Q: What does DFT (PBE) give for TiN (ε_[110] = -1.2%, uniaxial)?
A: The minimum optical phonon frequency ω_min at the Γ point (imaginary modes negative) is 501.4 cm-1.

Task: estimate the DFT (PBE) result for L11 PtCu (R-3m).
Answer: minimum optical phonon frequency ω_min at the Γ point (imaginary modes negative) 100.7 cm-1

Q: What does DFT (PBEsol) give for MgCaO2 (R-3m)?
A: The minimum optical phonon frequency ω_min at the Γ point (imaginary modes negative) is 208.3 cm-1, the mean κ_lat (T = 300 K) is 14.98 W/m·K, the lattice contribution to the thermal conductivity normal to the c axis at 300 K is 14.31 W/m·K, the κ_L along the c axis at 300 K is 16.31 W/m·K and the mean κ_lat of the monoisotopic crystal at T = 300 K is 15.53 W/m·K.

Task: estimate the DFT (PBEsol) result for α-Li2O ((001) in-plane biaxial strain of -2%).
Answer: minimum optical phonon frequency ω_min at the Γ point (imaginary modes negative) 475.3 cm-1, mean κ_lat (T = 300 K) 25.61 W/m·K, lattice contribution to the thermal conductivity normal to the c axis at 300 K 25.15 W/m·K, κ_L along the c axis at 300 K 26.52 W/m·K and mean κ_lat of the monoisotopic crystal at T = 300 K 26.62 W/m·K

Q: What does SevenNet-0 (machine-learned potential) give for B2 AlRu ((001) in-plane biaxial strain of +2.4%)?
A: The minimum optical phonon frequency ω_min at the Γ point (imaginary modes negative) is 160.2 cm-1.

Task: estimate the DFT (PBEsol) result for rhombohedral perovskite AlLaO3 (under 8 GPa).
Answer: minimum optical phonon frequency ω_min at the Γ point (imaginary modes negative) 27.32 cm-1, mean κ_lat (T = 300 K) 9.918 W/m·K, lattice contribution to the thermal conductivity normal to the c axis at 300 K 9.234 W/m·K, κ_L along the c axis at 300 K 11.29 W/m·K and mean κ_lat of the monoisotopic crystal at T = 300 K 9.930 W/m·K
In the lab, AlLaO3 (R-3c) at ambient pressure shows a thermal conductivity of 0.32 W/(cm K) (single crystal, substrate at superconducting YBCO bolometer operating temperature) and a thermal conductivity of 9 W/(m K) (295 K).

Q: What does PET-OMAD-S (machine-learned potential) give for B2NP (#156)?
A: The minimum optical phonon frequency ω_min at the Γ point (imaginary modes negative) is 265.2 cm-1.

Q: What does DFT (PBEsol) give for AlTi2B (#194)?
A: The minimum optical phonon frequency ω_min at the Γ point (imaginary modes negative) is 86.55 cm-1, the basal-plane resistivity due to electron-phonon scattering at 300 K is 24.57 μΩ cm, the phonon-limited electrical resistivity ρ_c at 300 K is 93.70 μΩ cm, the λ_ep is 0.494 and the electronic mean free path at T = 300 K is 3.797 nm.

Task: estimate the r2SCAN meta-GGA result for PdRuHfSi2 (#119).
Answer: minimum optical phonon frequency ω_min at the Γ point (imaginary modes negative) 91.58 cm-1

Task: estimate the DFT (PBEsol) result for CuIr (#187).
Answer: minimum optical phonon frequency ω_min at the Γ point (imaginary modes negative) 108.0 cm-1, basal-plane resistivity due to electron-phonon scattering at 300 K 17.25 μΩ cm, phonon-limited electrical resistivity ρ_c at 300 K 29.54 μΩ cm, λ_ep 0.482 and electronic mean free path at T = 300 K 3.708 nm

Task: estimate the SCAN result for BAl2P2As (I-4m2).
Answer: minimum optical phonon frequency ω_min at the Γ point (imaginary modes negative) 65.29 cm-1

Q: What does DFT (PBEsol) give for TaVN2 (Imm2)?
A: The minimum optical phonon frequency ω_min at the Γ point (imaginary modes negative) is 286.5 cm-1.

Q: What does DFT (PBEsol) give for wurtzite BN (shear strain of +2.25% between the [11-20] and [0001] directions)?
A: The minimum optical phonon frequency ω_min at the Γ point (imaginary modes negative) is 467.9 cm-1, the mean κ_lat (T = 300 K) is 705.9 W/m·K, the lattice contribution to the thermal conductivity normal to the c axis at 300 K is 721.4 W/m·K, the κ_L along the c axis at 300 K is 674.9 W/m·K and the mean κ_lat of the monoisotopic crystal at T = 300 K is 1304 W/m·K.
Experimentally, unstrained BN (cubic, F-43m) has a thermal conductivity of 740 W/(m K) (296 K). Experimentally, unstrained BN (h-BN, P63/mmc) has a thermal conductivity of 602 W/(m K) (in the basal plane, 298 K, trilayer, uncertainty 247). Experimentally, unstrained BN (hexagonal (α-BN), P63/mmc) has a thermal conductivity of 2.9 W/(m K) (along c).

Task: estimate the r2SCAN meta-GGA result for cubic BiK3 (#225) ([110] axis strained by +2%, remaining dimensions unchanged).
Answer: minimum optical phonon frequency ω_min at the Γ point (imaginary modes negative) 49.21 cm-1

Task: estimate the SevenNet-l3i5 (machine-learned potential) result for cubic ScN ((001) in-plane biaxial strain of +2.25%, no out-of-plane cell relaxation).
Answer: minimum optical phonon frequency ω_min at the Γ point (imaginary modes negative) 269.9 cm-1

Task: estimate the DFT-LDA result for 1T-SnSSe ((0001) in-plane biaxial strain of +3%).
Answer: minimum optical phonon frequency ω_min at the Γ point (imaginary modes negative) 149.4 cm-1

Q: What does DFT (PBEsol) give for ScGaAlN3 (P3m1)?
A: The minimum optical phonon frequency ω_min at the Γ point (imaginary modes negative) is 134.7 cm-1, the mean clamped-ion dielectric constant is 8.013, the mean κ_lat (T = 300 K) is 10.05 W/m·K, the lattice contribution to the thermal conductivity normal to the c axis at 300 K is 11.09 W/m·K, the κ_L along the c axis at 300 K is 7.966 W/m·K and the mean κ_lat of the monoisotopic crystal at T = 300 K is 10.08 W/m·K.

Q: What does PET-MAD-S 1.6 (machine-learned potential) give for Ir3Nb (#221)?
A: The minimum optical phonon frequency ω_min at the Γ point (imaginary modes negative) is 126.3 cm-1.

Q: What does DFT (PBEsol) give for ordered AlP0.5As0.5 (#160) ((0001) in-plane biaxial strain of -1%)?
A: The minimum optical phonon frequency ω_min at the Γ point (imaginary modes negative) is 84.07 cm-1 and the mean clamped-ion dielectric constant is 8.868.

Task: estimate the PET-OMat-S (machine-learned potential) result for MgZn2Se3 (I-4m2).
Answer: minimum optical phonon frequency ω_min at the Γ point (imaginary modes negative) 62.91 cm-1, mean κ_lat (T = 300 K) 11.65 W/m·K, lattice contribution to the thermal conductivity normal to the c axis at 300 K 12.88 W/m·K and mean κ_lat of the monoisotopic crystal at T = 300 K 12.17 W/m·K
Experiment gives MgZn2Se3 (alloy, P63mc) a thermal conductivity of 2.287 W/(m K) (295 K, photopyroelectric calorimetry).

Task: estimate the MEAM (force field) result for L12 Cu3Pd (#221) ((001) in-plane biaxial strain of +1.6%).
Answer: minimum optical phonon frequency ω_min at the Γ point (imaginary modes negative) 114.3 cm-1

Task: estimate the SevenNet-0 (machine-learned potential) result for rhombohedral Sb (R-3m) (+1% biaxial strain in the (0001) plane).
Answer: minimum optical phonon frequency ω_min at the Γ point (imaginary modes negative) 92.91 cm-1

Q: What does DFT (PBE) give for Lu (#194) ((0001) in-plane biaxial strain of +3%, no out-of-plane cell relaxation)?
A: The minimum optical phonon frequency ω_min at the Γ point (imaginary modes negative) is 67.77 cm-1.

Q: What does DFT-LDA give for Hg2Na (#227) (in the unit cell of NaAg2)?
A: The minimum optical phonon frequency ω_min at the Γ point (imaginary modes negative) is -35.47 cm-1.